DFT results

Calculations on monoclinic Cl1 Cs2 F6 Re1 (space group C2/m) with DFT-r2SCAN yield an EFG V_zz (Cs) of -3.28 ×10²¹ V/m², an asymmetry parameter of the electric field gradient at Cs of 0.73, a magnitude of C_Q(Cs) of 0.272 MHz, a Cs NQR frequency ν_NQR (highest line) of 0.055 MHz, an EFG V_zz (Re) of -26.2 ×10²¹ V/m² and an asymmetry parameter of the electric field gradient at Re of 0.06.
Calculations on orthorhombic CuGeO3 with r2SCAN+U+rVV10 yield an average volume per atom of 12 A^3/atom. Experimentally, it has a volume of 11.95 Å³/atom (diffraction).
With DFT-r2SCAN, we obtain for tetragonal Cs1 H2 Na1 (space group P4/nmm) a magnitude of C_Q(Na) of 0.769 MHz and a Na NQR frequency ν_NQR (highest line) of 0.384 MHz.
With DFT-r2SCAN, we obtain for tetragonal Cu2 In1 La2 Rh5 (space group P4/mbm) a volume-normalised absorption cross-section of a small spherical particle in water over 400–700 nm of 16 μm²/μm³ and a volume-normalised absorption cross-section of a small spherical particle in water over 700–1350 nm of 4.8 μm²/μm³.
With DFT-r2SCAN, we obtain for rhombohedral Co1 Fe6 Ni2 Y3 (space group R-3m) a ρ of 6.99 g cm⁻³.
With DFT-r2SCAN, we obtain for tetragonal Ag5 La1 Sc4 (space group P4/mmm) a 5d-projected local density of states at the Fermi level per eV per lanthanum atom of 1.32, a 4f-projected local density of states at the Fermi level per eV per lanthanum atom of 0.13, a 3d-projected local density of states at the Fermi level per eV per scandium atom of 0.87 and a 4d-projected local density of states at the Fermi level per eV per silver atom of 0.062.
With r2SCAN+rVV10 shifted to the HSE06 gap, we obtain for monoclinic C8H18N2O4 (space group C2/m) a refractive index n along [010] at λ = 589 nm of 1.51, an index of refraction at 589 nm along a principal axis tilted 31° from a of 1.58 and a refractive index at 43° from [001] at a wavelength of 589 nm of 1.64.
With r2SCAN+rVV10, we obtain for copper(001) on a rock salt-structured scandium nitride (001) substrate a vertical distance across the interface of 2.32 angstrom.
Calculations on hexagonal As4 Mg1 Mn3 Ru3 (space group P-6m2) with DFT-r2SCAN yield a density of states at the Fermi level of 0.32 per eV per atom.
With DFT-r2SCAN, we obtain for CaCuAs (space group P63/mmc) (at 600 K) a 50% thermal conductivity accumulation frequency at 100 nm grain size of 83 cm^-1 and a 90% thermal conductivity accumulation frequency at 100 nm grain size of 150 cm^-1.
With r2SCAN with HSE06's shift, we obtain for amorphous Si59Li30B11 oxide (remark: a learned potential made the glass) a theoretical optical band gap (Tauc) of 7.16 eV and a n (λ = 633 nm) of 1.525.
Calculations on tetragonal Au7 Ba2 Sb1 (space group P-4m2) with DFT-r2SCAN yield an ε″ (interband, 3 eV) of 8.1 and an ε″ (interband, 5 eV) of 6.2.